Computed values

According to r²SCAN, cubic Y-Pt compound YPt5 in F-43m has a volume of 17.4 Å³ per atom. According to r²SCAN, Ta3Ir3ZnSb2 in Imm2 has a net moment of 0.00 μB per atom. At the r²SCAN level, hexagonal titanium diphosphide in P6/mmm shows a density of states within about 0.2 eV of the Fermi level of 0.682 states/eV per atom and a mean Fermi velocity of 5.611 10⁵ m/s. According to r²SCAN+U, rhombohedral manganese ruthenium fluoride (MnRuF6) in R-3 has a volume of 13.2 Å³ per atom. At the r²SCAN+rVV10 level, tetragonal ytterbium yttrium arsenide (YbYAs) in I4/mmm shows a volume of 23.8 Å³ per atom. According to GGA-PBE, trigonal magnesium aluminum germanide (MgAl2Ge2) in P-3m1 has a density of 3.69 g/cm³, an energy above competing phases of -3 meV/atom, a cohesive energy of 3.25 eV/atom and a states at Fermi level of 0.21 per eV per atom. In experiments on Bi2Se3 (R-3m), the volume is 28.38 Å³/atom (diffraction). According to HSE06+D3, monoclinic bismuth(III) selenide in P2_1/m has a volume of 27.2 Å³ per atom. According to GGA-PBEsol, hexagonal sodium platinum phosphide (NaPtP) in P-6m2 has an energy of formation of -0.49 eV per atom. At the r²SCAN+U+rVV10 fit to orders, mean field level, alpha-iron(III) oxide in R-3c (transition: Néel) shows a mean-field Néel temperature by the fit to orders of 1043 K. At the r²SCAN+rVV10 level, TiNb2MoHg in I4mm shows a volume of 17.5 Å³ per atom. At the LDA level, L12 ZrIr3 in Pm-3m shows a lowest optical phonon at the zone centre (negative if imaginary) of 144.7 cm⁻¹. In the lab, ZrBr4 (Pa-3) shows a cohesive energy of 3.75 eV per atom (heats of formation). In the lab, ZrBr4 (phase not stated) shows a density of 3.98 g/cm³ (cubic). According to r²SCAN+rVV10, orthorhombic zirconium tetrabromide in Cmmm has a density of 4.34 g/cm³, an energy above competing phases of 61 meV/atom and a cohesive energy of 3.90 eV/atom. According to r²SCAN, cubic titanium monohydride in Fm-3m has a density of 4.07 g/cm³, a cohesive energy of 3.87 eV/atom and a states at Fermi level of 0.78 per eV per atom. According to r²SCAN+rVV10, rhombohedral nickel palladium chloride (NiPdCl6) in R-3 has a net moment of 0.00 μB per atom. According to r²SCAN, orthorhombic rubidium sodium titanium oxide (RbNaTiO3) in Cmcm has a density of 3.80 g/cm³, an energy above competing phases of -23 meV/atom and a cohesive energy of 5.17 eV/atom. At the LDA against the same mixture level, triclinic NaLi5(CO3)3 in P1 (compare: mixture) shows an energy in LDA above the mixture of its competing phases of 17 meV per atom. At the GGA-PBE level, δ-HAlO2 in Pmn2_1 ((001) biaxial strain, ε = -1.5%) shows an energy relative to the unstrained cell of 4.135 meV/atom and a mean in-plane stress, positive in tension of -6.334 GPa. According to r²SCAN, of the electrons alone, at long wavelengths, Li4Ba3SrF12 in Im-3m has a refractive index of 1.570 and a birefringence of 0.000. At the HSE level, Tl4I3Br in Im-3m shows a computed band gap of 2.24 eV. At the PET-MAD-S 1.6 (machine-learned potential) level, B3N2P in I-4m2 shows an elastic constant C44 of 300.6 GPa, a Poisson's ratio (Hill average) of 0.173, a Vickers hardness (empirical estimate) of 31.76 GPa, a longitudinal speed of sound in a polycrystal of 12.64 km/s, a transverse speed of sound in a polycrystal of 7.947 km/s and an elastic Debye temperature of 1325 K. According to r²SCAN, tetragonal RbInBr2F2 in P4/mmm (temperature: 300) has a share of the heat-carrying phonons' scattering that is by four-phonon collisions at 300 K by the Boltzmann equation in r2SCAN of 19 % and a free path beyond which half of the heat is carried at 300 K by the Boltzmann equation in r2SCAN of 3.4 nm. According to r²SCAN+U, tetragonal barium cobalt niobium oxide (Ba2CoNbO6) in I4/mmm has a computed least direct gap of 1.53 eV. When Ag (Fm-3m) is measured, a = 4.09 Å (fcc, in calcined multiphase oxide composite powder, XRD Rietveld refinement) and the density is 10.5 g/cm³ (cubic close-packed). According to GGA-PBEsol, elemental silver has a lattice constant a of 4.057 Å, a density of 10.73 g/cm³, a mean distance to the nearest neighbour of 2.869 Å and a mean distance from Ag to its 12 nearest neighbours of 2.869 Å. According to LDA, tetragonal scandium aluminum nitride (ScAlN2) in P4/mmm (uniaxially strained by -1.5% along [110], zero transverse strain) has a hole mass (harmonic mean over directions) of 0.251 m_e. According to r²SCAN, cubic hafnium titanium carbide (HfTi3C4) in Pm-3m has a density of states within about 0.4 eV of the Fermi level of 0.138 states/eV per atom. According to r²SCAN, tetragonal Y-Cd-In compound YCdIn2 in P4/mmm has a resistivity at 300 K of a square wire 8 nm wide in r2SCAN of 28.1 μΩ cm. According to r²SCAN, Na3Fe2S4 in P-1 has a net moment of 0.00 μB per atom. According to MS2, B4PAsSb2 in I-42m has a hole mass (harmonic mean over directions) of 0.259 m_e. According to LDA, CaCd in R-3m has a volume of 25.3 Å³ per atom. According to PET-OMAD-S (machine-learned potential), defect chalcopyrite cadmium gallium telluride has an elastic constant C44 of 26.02 GPa, a Poisson's ratio (Hill average) of 0.246, a longitudinal speed of sound in a polycrystal of 3.018 km/s, a transverse speed of sound in a polycrystal of 1.751 km/s and an elastic Debye temperature of 183.5 K. According to r²SCAN, orthorhombic NaSi2N3 in Cmc2_1 (remark: without LO-TO splitting) has a top optical phonon of 1120 cm⁻¹. In experiments on ZnAl2S4 (Fd-3m), the band gap is 3.42 eV (spinel). According to GGA-PBEsol, ZnAl2S4 in Fd-3m has a computed band gap of 2.38 eV.